r²SCAN gives the (01-11) surface of NiAu2Ga4Ge2 in P-3m1 (slab: large) a *COOH adsorption energy ΔE from r2SCAN of -0.58 eV, a *HCOO adsorption energy ΔE from r2SCAN of -1.58 eV and an adsorption energy of COOH relative to that of HCOO at the r²SCAN level of 1.000 eV.
r²SCAN gives K₂SrHfH₈ in I-4, No. 82 a 3p-projected electron count per K site in the occupied bands of 6.0, a centre of gravity of the occupied K 3p states with respect to the top of the valence band of -12.74 eV, a 5d-projected electron count per Hf site in the occupied bands of 3.0, a centre of gravity of the occupied Hf 5d states with respect to the top of the valence band of -0.87 eV, a 1s-projected electron count per H site in the occupied bands of 1.4 and a centre of gravity of the occupied H 1s states with respect to the top of the valence band of -1.31 eV.
r²SCAN+rVV10 shifted to the HSE06 gap gives CsMnTe₂ in C2/m, No. 12 a long-wavelength limit of the optical refractive index n∞ of 3.19, a high-frequency dielectric constant ε∞ of 10.2, a 589 nm refractive index of 2.50, a static electronic birefringence of 1.193, an optical anisotropy Δn (589 nm) of 0.521 and a lowest photon energy with direct absorption coefficient α_dir ≥ 1 μm⁻¹ of 0.95 eV.
r²SCAN shifted to the HSE06 gap gives GaRuO₄ in P2₁/c, No. 14 a calculated absorption edge offset above Eg of 0.14 eV, a lowest photon energy with direct absorption coefficient α_dir ≥ 10 μm⁻¹ of 2.09 eV, an α_direct at λ = 589 nm of 12 per μm and a photovoltaic efficiency limit of a 0.5 μm film from direct optical transitions of 24.1 %.
r²SCAN predicts that CsPuO₂ in R-3m, No. 166 has a Pu atomic magnetic moment μ(Pu) of 4.38 μ_B and an O atomic magnetic moment μ(O) of -0.05 μ_B.
r²SCAN gives Ag₄Zn₂Si₂Se₃S₅ in P1, No. 1 (uniaxial strain ε = +3% along [100]) a mean atomic volume of 22.3 Å3/atom.
r²SCAN+rVV10 gives tetragonal NbP (001) on top of bcc Nb (100) a shortest film–substrate distance of 2.70 Å.
r²SCAN+rVV10 gives KPbHgCl₅ in C2/c, No. 15 a Vzz at the K nucleus of 1.86 ×10²¹ V/m², a K quadrupolar asymmetry parameter ηQ of 0.09, an unsigned quadrupole coupling constant (QCC) of K of 2.72 MHz, a frequency of the uppermost K NQR line of 1.36 MHz, a Vzz at the Pb nucleus of -17.6 ×10²¹ V/m² and a Pb quadrupolar asymmetry parameter ηQ of 0.13.
r²SCAN+SOC predicts that Na₃CoGa₃O₈ in R-3m, No. 166 has a MAE per unit volume of 0.076 MJ/m³, an anisotropy energy E_ani of 0.076 meV per magnetic atom and a spin-only saturation magnetization μ₀M_s of 0.07 T.
r²SCAN gives Mg₁₄HfZn in P-6m2, No. 187 a wavelength of the reflectance dip of 500 nm and a R at the reflectance dip of 77 %.
HSE06+D3 predicts that Sb₂S₂Te in R-3m, No. 166 has a calculated lowest direct bandgap of 1.363 eV.
HSEsol predicts that In4Se3 in Pnnm has a calculated min. direct gap of 0.66 eV, a calculated Eg (with SOC) of 0.63 eV, a density ρ of 6.06 g/cc and an E_compound − E_competing phases of 26 meV/atom. When In4Se3 (Pnnm) is measured, the band gap is 0.65 eV (approximate) and the band gap is 0.62 eV (optical measurement).